First-principles data

Ca2AlSi (Amm2), on the lattice of Ca2GaSi; GGA-PBEsol; room-temperature resistivity 37 μΩ·cm
intermetallic NiAgCu<sub>3</sub> (Imm2, no. 44); r²SCAN; length of lattice vector a 2.706 angstrom; b-axis length 3.291 angstrom; lattice parameter c 13.94 angstrom; volumetric mass density 9.557 g/cm3; average nearest-neighbor distance 2.505 angstrom; minimum first-shell distance around Ag 2.662 angstrom
NiMoO4 (Cmcm), at 600 K; r2SCAN+U; phononic part of the thermal conductivity 4.7 W/(m·K); lattice thermal conductivity κ<sub>pure</sub> of isotopically pure material 4.7 W/(m·K); lattice contribution to the thermal conductivity with 100 nm grains 3.6 W/(m·K); thermal diffusivity due to phonons 1.6 mm²/s; ρc_v 2.97 MJ/(m³ K); heat-capacity-weighted anharmonic linewidth-to-frequency ratio in percent 3.6
ordered Hf<sub>0.5</sub>Zr<sub>0.5</sub>O<sub>2</sub> (Pc, no. 7), Al<sub>Zr</sub>-Sr<sub>Hf</sub> pair, ordered alloy phase; r²SCAN (remark: the host may rearrange around Al_Zr–Sr_Hf(-1)); binding energy of the complex (energy released on pairing) for Al<sub>Zr</sub><sup>-1</sup> + Sr<sub>Hf</sub><sup>0</sup> -> (Al<sub>Zr</sub>-Sr<sub>Hf</sub>)<sup>-1</sup> 1.19 eV
cobalt palladium telluride CoPd<sub>2</sub>Te<sub>2</sub> (Ibam, no. 72); r²SCAN; single-crystal elastic constant C44 46.7 GPa; single-crystal elastic constant C55 23.6 GPa; single-crystal elastic constant C66 51.3 GPa
La7Zn (Fm-3m); r²SCAN; ε′(633 nm) -21; Im(ε) at 633 nm 22
D022 TaAl<sub>3</sub>; r2SCAN + spin-orbit coupling (remark: The undoped crystal's own electrons and holes change the coefficient by 10 μV/K or more up to 10²¹ per cm³ at 300 K, up to 10²¹ at 600 K and up to 10²¹ at 900 K, and the second set's often at heavier doping and lower temperature too. Those values, of which some even have their sign reversed, hang on the overlap, and on giving electrons and holes the same relaxation time. HSE06 gives these bands no gap); intrinsic thermopower at 300 K with a scattering rate proportional to the density of states -73 uV/K; intrinsic thermopower at 600 K with a scattering rate proportional to the density of states -76 uV/K; intrinsic thermopower at 900 K with a scattering rate proportional to the density of states -67 uV/K
anti-Ruddlesden-Popper Ba4Sb2O (I4/mmm); G₀W₀@r2SCAN (with r2SCAN's spin-orbit coupling added); calculated lowest direct G₀W₀ quasiparticle gap including SOC 1.37 eV; calculated G0W0+SOC direct–fundamental gap difference 0.00 eV
intermetallic YInBi<sub>2</sub> (P4/mmm, no. 123); r2SCAN+rVV10; imaginary part of the dielectric constant due to interband transitions at 3 eV 14; imaginary part of the dielectric constant due to interband transitions at 5 eV 6.6
lanthanum gallium silicide La<sub>2</sub>Ga<sub>2</sub>Si (C2/m, no. 12); r²SCAN; mean Bader basin volume V<sub>Bader</sub> of La 24.8 Å3; mean Bader basin volume V<sub>Bader</sub> of Ga 25.2 Å3; mean Bader basin volume V<sub>Bader</sub> of Si 24.5 Å3
AgPdAsO<sub>6</sub> (P-31c, no. 163); r²SCAN; mean atomic spin moment of silver including its induced spin density 1.7 μB
Ga<sub>5</sub>AlAs<sub>4</sub>Sb<sub>2</sub> (Pmm2, no. 25); HSE; bulk modulus 65 GPa
BaHgSe2 (Pmc21); DD-r2SCANH; calculated maximum bandgap in the neighbourhood of the Fermi energy 1.860 eV; calculated ε(lowest unoccupied) − ε(highest occupied) 1.860 eV; vs experimental value: band gap = 1.56 eV (optical diffuse reflectance spectroscopy)
CrTeS<sub>4</sub> (P2/m, no. 10), 600 K; r2SCAN+rVV10; lattice thermal conductivity along the a axis 7.0 W/(m·K); phonon thermal conductivity along b 9.5 W/(m·K); κ<sub>lat</sub> (c axis) 1.1 W/(m·K)
fluorite CdF<sub>2</sub> (Fm-3m, no. 225); r²SCAN; calculated band gap 3.7 eV; vs experimental value: band gap = 8.0 eV (approximate value)
intermetallic Ta<sub>3</sub>Ru<sub>2</sub> (Cmmm, no. 65); r²SCAN; bulk modulus 254 GPa
intermetallic Ce<sub>3</sub>Pt<sub>4</sub> (R-3, no. 148); r²SCAN; logarithmic derivative of the magnetic moment with respect to volume 1.09; inverse volume compressibility 94.5 GPa
Li4Ti4Pt4Al3Ga (I4mm); r²SCAN; formation enthalpy -0.6 eV atom⁻¹
rubidium bismuth uranium telluride Rb<sub>2</sub>BiUTe<sub>4</sub> (P2/m, no. 10); r2SCAN+rVV10; electron effective mass m<sub>e</sub>* along the b direction 0.16 m_e; effective mass of electrons at an angle of 8° to the normal of the (100) plane 0.42 m_e; effective electron mass at 8° to the c direction 0.75 m_e
intermetallic Mn<sub>3</sub>RhAl<sub>4</sub> (P2/m, no. 10); r²SCAN; Fermi-level density of states 0.49 per eV per atom
Ge3Sb2SeTe5 (R3m); r2SCAN+rVV10 (remark: without LO-TO splitting); top zone-centre optical mode 200 cm^-1
tantalum nitride Ta<sub>3</sub>N<sub>5</sub> (Cmcm, no. 63); GGA-PBEsol (remark: the highest polar mode's); zone-center transverse-optic mode frequency ω<sub>TO</sub> 840 cm^-1
molybdenum iron boride Mo<sub>2</sub>FeB<sub>2</sub> (Immm, no. 71); r²SCAN; imaginary part of the dielectric constant due to interband transitions at 0.5 eV 71; imaginary part of the dielectric constant due to interband transitions at 0.75 eV 53; imaginary part of the dielectric constant due to interband transitions at 1 eV 50; imaginary part of the dielectric constant due to interband transitions at 1.25 eV 40; imaginary part of the dielectric constant due to interband transitions at 1.5 eV 38; imaginary part of the dielectric constant due to interband transitions at 2 eV 26
C<sub>26</sub>H<sub>24</sub>N<sub>2</sub>O<sub>10</sub>S<sub>2</sub>Zn (P-1, no. 2); r2SCAN+rVV10; m<sub>e</sub>* 17.00 m_e